Computed values

Compound & Symmetry & Case & Theory & Remark & Result & experiment \\
\hline
Sn3La5 & P63/mcm, No. 193 & - & r2SCAN+rVV10 & - & bulk elastic modulus 50 GPa & - \\
Ba2HfSnO6 & Fm-3m & (100) surface, ending in HfSnO4 over Ba2O2, from the bulk band edges & HSE & - & surface EA 0.86 eV & - \\
SnNi8Sc3 & R3m, No. 160 & - & r²SCAN & - & C11 253 GPa; C12 120 GPa; C13 105 GPa; C33 270 GPa; C44 57.2 GPa; C14 -14.4 GPa & - \\
Re2Cs3NCl10 & I4/mmm, No. 139 & - & r2SCAN+rVV10 & - & Cl 3p orbital occupancy per atom 5.5; occupied Cl 3p band centre relative to the VBM -2.37 eV & - \\
MnAlCr2Se6 & R3 & - & r²SCAN & - & average phonon frequency of the Mn atoms 174 1/cm; average phonon frequency of the Al atoms 231 1/cm; average phonon frequency of the Cr atoms 206 1/cm; average phonon frequency of the Se atoms 147 1/cm & - \\
Ba2YBiO6 & R-3 & - & r²SCAN & - & frequency of the most intense IR-active phonon 552 1/cm; intensity of the strongest IR band 2189 km/mol; infrared intensity sum 8434 km/mol; highest polar longitudinal optical phonon frequency 652 1/cm & - \\
Al3ZnPt4Ca2 & P-4m2, No. 115 & - & r²SCAN & - & computed bandgap energy 0.00 eV & - \\
Sb2Po2Te & R-3m, No. 166 & - & r2SCAN+rVV10 & - & mass density 7.68 g/cm^3; energy relative to competing phases -17 meV atom⁻¹; atomization energy per atom 2.67 eV per atom; density of states at the Fermi level 0.01 per eV per atom & - \\
Ga2V2O7 & C2/c & - & r2SCAN+U & - & ⟨μ_spin(V)⟩ including induced moments 1 μ_B & - \\
Sc3Co2 & C2/m & - & r²SCAN & - & fractional change in magnetic moment per fractional change in volume 2.44; bulk modulus of elasticity 70.6 GPa & - \\
ScAlF6 & Fm-3m & electrons & r2SCAN + SOC & The electrons are so heavy that they may hop rather than move in bands, which the calculation assumes & thermoelectric power at 300 K and a carrier density of 1e+18 cm⁻³ -874 μV/K; thermoelectric power at 300 K and a carrier density of 1e+19 cm⁻³ -676 μV/K; thermoelectric power at 300 K and a carrier density of 1e+20 cm⁻³ -478 μV/K; thermoelectric power at 300 K and a carrier density of 1e+21 cm⁻³ -279 μV/K & - \\
SnSiO3 & P2/c, No. 13 & - & r2SCAN+rVV10 & - & formation energy per atom -2.38 eV per atom & - \\
ZnAg2Mg & Imm2, No. 44 & - & r²SCAN & - & reflectance dip wavelength 530 nm; reflectivity at the dip 70 % & - \\
ZrTiN & Pmmn & - & r²SCAN & - & highest phonon frequency ω_max 626 1/cm; DOS-weighted average phonon frequency ω_av 315 1/cm; Debye temperature from the mean phonon frequency 603 K; max. phononic bandgap width 90 1/cm; vibrational zero-point energy 58.5 meV atom⁻¹; specific isochoric heat capacity c_v at T = 298 K 0.394 J/(g K) & - \\
silver(I) metaphosphate & P21/c, No. 14 & oxygen self-interstitial, in the growth that favours it most & r2SCAN with HSE06 band edges & further charges may be stable & formation energy with the Fermi level at midgap 1.13 eV & - \\
Zn2Cu2La3Si4 & Immm, No. 71 & - & r²SCAN & - & L* 76; color coordinate a* -1; b* coordinate in CIELAB colour space 0.00; CIE 1976 a,b chroma 1 & - \\
FeZr4N2 & Cmcm, No. 63 & - & r²SCAN & - & worst-axis resistivity scaling figure of merit ρ_0 × λ 112 ×10⁻¹⁶ Ω m² & - \\
ZrNbGe2As2 & P4mm, No. 99 & - & MACE-MPA-0 (machine-learned potential) & - & lowest Γ-point phonon frequency excluding acoustic modes (imaginary reported as negative) 106.3 1/cm & - \\
Ti3CrSe6 & R-3, No. 148 & - & r²SCAN & - & formation energy per atom -1.23 eV per atom & - \\
BiSn2Ga2 & P4/mbm, No. 127 & (1 0 0)-oriented surface, 4.3 Å film & HSE & - & density of electronic states g(E) within roughly 0.2 eV on either side of the Fermi level 0.479 states/eV per atom & - \\
Cu2MgSiS4 & Pmn21 & P on Si's site, in the growth that favours it most & r2SCAN with HSE06 band edges & - & E_form at the VBM (q = +1) 0.64 eV; E_form at the VBM (q = 0) 2.34 eV; E_form at the VBM (q = -1) 4.08 eV; E_form at the VBM (q = -2) 7.05 eV; E_form at the VBM (q = -3) 10.13 eV & - \\
SnBa3O & Imma, No. 74 & (0 1 1)-oriented surface, outermost layer a half-occupied layer of Ba, subsurface O & r2SCAN+rVV10 & - & vacuum work function 2.24 eV & - \\
In2Sc6O & Fm-3m, No. 225 & - & r2SCAN+rVV10 & - & interfacial adhesion work W_adh with Mg(0001) at the r²SCAN+rVV10 level 1.93 J m-2; r2SCAN+rVV10 wetting ratio with Mg(0001) 1.36 & - \\
4H-carborundum & - & +4.5% shear strain between [0001] and [1-100] & RS-DDH & - & computed bandgap energy 2.99 eV & unstrained SiC (4H, P63mc): band gap 3.29 eV \\